Calculated properties

compound  symmetry  system  theory  result  experiment
monoclinic Cu16In7SbO32  C2  -  r2SCAN meta-GGA  magnetic moment 0.00 Bohr magnetons per atom  -
C15 LuRh2  -  -  r2SCAN meta-GGA  ħω_p 3.9 eV; square root of the mean-square Fermi velocity 0.44 ×10⁶ m/s; density of states at the Fermi level for both spins 0.49 per eV per atom; EPC constant λ 0.33; electron–phonon transport coupling constant λtr 0.34; λtr-weighted median phonon energy 14 meV  -
monoclinic strontium orthotellurate (Sr3TeO6)  P21/c  calculated at 600 K  r2SCAN meta-GGA  phonon frequency at 50% of cumulative κ_lat (grain size 100 nm) 57 cm⁻¹; phonon frequency at 90% of cumulative κ_lat (grain size 100 nm) 197 cm⁻¹  -
cubic SrNi3P3  Pm-3n  -  r2SCAN meta-GGA  Ni–P nearest-neighbor distance 2.18 Å; Sr–Ni nearest-neighbor distance 3.45 Å  -
Hg2ZnSe2S  Cmc21  -  HSE06 hybrid DFT  calculated direct band gap 0.81 eV; calculated energy gap including spin-orbit interaction 0.75 eV  -
GdYO2  R-3m  -  r2SCAN meta-GGA  modulus of rigidity (G) 51.3 GPa; elastic modulus (E) 133 GPa; ν 0.30; calculated density 6.33 g/cm3; bulk modulus 108 GPa; universal anisotropy 0.47  -
monoclinic ZrV2O6  Cm  -  r2SCAN+U  formation energy per atom -2.86 eV/atom  -
orthorhombic potassium plumbate (K2PbO3)  Cmc21  -  r2SCAN meta-GGA  cell volume per atom 18.5 Å³/atom  K2PbO3 (P63/mcm): volume 15.87 Å³/atom (diffraction)